Computed values

According to r2SCAN with spin–orbit coupling, electron carriers in orthorhombic Sr₂MgAsP in Cmc2₁, orthorhombic has a highest power factor over relaxation time (with a coefficient of at least 100 microvolt per K, 300 K) of 3.8 ×10¹⁰ W/(m K² s) and a highest power factor over relaxation time (with a coefficient of at least 100 microvolt per K, 600 K) of 17 ×10¹⁰ W/(m K² s).
At the r²SCAN level, CaYMg2Au4 in R-3m shows a field gradient Vzz (Mg) of -0.06 ×10²¹ V/m², a field gradient's asymmetry (Mg) of 0.00, a quadrupole coupling size (Mg) of 0.274 MHz and a highest NQR line (Mg) of 0.082 MHz.
At the r²SCAN level, rhombohedral La(HCO₂)₃ (lanthanum formate) in R3m, rhombohedral (remark: signs depend on the cell's orientation) shows a Pockels coefficient (r22) of -3.05 pm/V, a Pockels coefficient (r51) of -1.87 pm/V, a Pockels coefficient (r33) of 1.39 pm/V and a Pockels coefficient (r13) of -0.56 pm/V.
At the DFT-LDA level, orthorhombic MgSiPAs in I2₁2₁2₁, orthorhombic shows a volume of 21.7 Å³ per atom.
According to r2SCAN with spin–orbit coupling, electron carriers in orthorhombic La₃AlO₆ in Cmc2₁, orthorhombic has a Seebeck coefficient at 600 K (doping 1e+18 per cm³) of -729 μV/K, a Seebeck coefficient at 600 K (doping 1e+19 per cm³) of -531 μV/K, a Seebeck coefficient at 600 K (doping 1e+20 per cm³) of -335 μV/K and a Seebeck coefficient at 600 K (doping 1e+21 per cm³) of -152 μV/K.
At the r2SCAN+rVV10 level, trigonal Ba₂PF in P3m1, trigonal shows a field gradient Vzz (P) of 1.73 ×10²¹ V/m², a field gradient's asymmetry (P) of 0.00, a field gradient Vzz (F) of -1.37 ×10²¹ V/m² and a field gradient's asymmetry (F) of 0.00.
According to r2SCAN+rVV10 shifted to the HSE06 gap, orthorhombic Rb₄Cu₂SbP in Amm2, orthorhombic has a calculated onset above band gap of 0.56 eV, an onset of direct absorption at 10 per μm of 2.54 eV, a direct absorption at 589 nm of 0.58 per μm and an efficiency of an ideal solar cell 0.5 μm thick by direct absorption of 17.0 %.
According to r2SCAN+U shifted to the HSE06 gap, Na2U(PO4)2 in P-3 has a refractive index at long wavelengths of 1.61, an electronic permittivity of 2.60, a refractive index at 589 nm of 1.63, a birefringence at long wavelengths of 0.015, a birefringence at 589 nm of 0.016 and a Abbe number of 50.
At the r2SCAN+U level, FeIn2TeO8 in Cmmm (at 300 K) shows a median free path (heat carriers) of 28 nm, a median speed (heat carriers) of 3.6 km/s and a median lifetime (heat carriers) of 6.9 ps.
According to strained cells' levels (r2SCAN, without spin-orbit coupling), monoclinic CuMgInTe₃ in Cm, monoclinic has a holes' deformation potential of 2.3 eV.
According to r²SCAN, tetragonal Ta₈Al in I4/mmm, tetragonal (biaxially strained by +1% in the (001) plane) has a lowest optical phonon at the zone centre (negative if imaginary) of 60.77 cm⁻¹.
According to r²SCAN, Cs3Ba(PO4)2 in C2/m has an energy above hull of 55 meV/atom, a cohesive energy of 4.89 eV/atom and a density of 4.33 g/cm³.
According to r²SCAN, rhombohedral Ba₃Ga₂(HPO₃)₆ in R-3, rhombohedral has a volume of 13.0 Å³ per atom. Experimentally, it has a volume of 12.91 Å³/atom (293 K, diffraction).
At the r²SCAN level, orthorhombic V₅As in Cmmm, orthorhombic shows a nearest neighbours (V–V) of 2.53 Å and a nearest neighbours (V–As) of 2.60 Å.
At the PET-OMat-S (machine-learned potential) level, rhombohedral In₂BiSe in R-3m, rhombohedral shows a lowest optical phonon at the zone centre (negative if imaginary) of 59.06 cm⁻¹.
At the r²SCAN level, ScIr4CuGa2 in P4/mmm shows a volume of 14.1 Å³ per atom.